Simulation summary

r2SCAN shifted to the HSE06 gap run on orthorhombic YBO2Te (Cmc2_1, no. 36) finished: calculated E_onset − E_g = 0.75 eV, optical absorption edge at 10 μm⁻¹ (direct transitions only) = 3.25 eV, linear absorption coefficient (direct transitions, 589 nm) = 0.00 per μm, ideal solar cell efficiency for a 0.5 μm thick absorber with direct absorption only = 4.7 %
DFT-r2SCAN run on rhombohedral ZnInGaO4 (R3m, no. 160) finished: vibrational free energy at 50 K = 64 meV/atom, vibrational free energy at 100 K = 63 meV/atom, vibrational free energy at 200 K = 54 meV/atom, vibrational free energy at 298 K = 37 meV/atom, vibrational free energy at 600 K = -49 meV/atom, vibrational free energy at 1000 K = -220 meV/atom
DFT-r2SCAN run on rhombohedral Ba6PtCuAu2 (R3, no. 146) finished: nearest-neighbour Ba–Pt distance = 3.15 Å, nearest-neighbour Ba–Au distance = 3.29 Å, nearest-neighbour Ba–Cu distance = 3.32 Å
HISS run on tetragonal ScAuCu (P4/mmm, no. 123) finished: average volume per atom = 17 Å³ per atom
QSGW run on SnP2S6 (R3), on the r2SCAN+rVV10 structure finished: calculated E_gap = 2.9 eV [expt.: band gap 2.3 eV (layered rhombohedral R3, single crystal, UV-Vis-NIR transmission)]
DFT-r2SCAN run on tetragonal YSc2Mg5 (I4/mmm, no. 139) finished: position of the reflectivity dip = 720 nm, reflectance R(λ_dip) = 55 %
HSE06 + SOC run on trigonal SrCd2As2 (P-3m1, no. 164) finished: intrinsic Seebeck coefficient along the a axis at 600 K = -524 uV/K, intrinsic Seebeck coefficient along the a axis at 900 K = -389 uV/K, thermopower S (undoped, c direction, 600 K) = -257 uV/K, thermopower S (undoped, c direction, 900 K) = -18 uV/K
r2SCAN+U run on trigonal NiGeTeO6 (P-31c, no. 163), at a temperature of 300 K finished: lattice thermal conductivity κ_L in the a direction = 16 W/(m·K), lattice contribution to the b-axis thermal conductivity = 16 W/(m·K), κ_L,c = 11 W/(m·K)
DFT-r2SCAN run on rhombohedral Tc4Os4CN (R-3m, no. 166) finished: ΔH_f = 0.0 eV atom⁻¹
r2SCAN+rVV10 with HSE06 band edges run on C49 ZrSi2(021) deposited on orthorhombic Sc2S3(001) (remark: this method failed a lab check: a barrier's change between two metals on one substrate) finished: Φ_Bn = 0.286 eV, Φ_Bp = 1.65 eV
DFT-r2SCAN run on trigonal Y3GaAl2 (P-3m1, no. 164) finished: Re(ε) at 633 nm = -2.3, imaginary part of the relative permittivity at 633 nm = 32
DFT-r2SCAN run on orthorhombic DyOsB2 (Pnma, no. 62) finished: reflectivity (450 nm) = 45 %, reflectivity (550 nm) = 48 %, reflectivity (633 nm) = 48 %, reflectivity (650 nm) = 48 %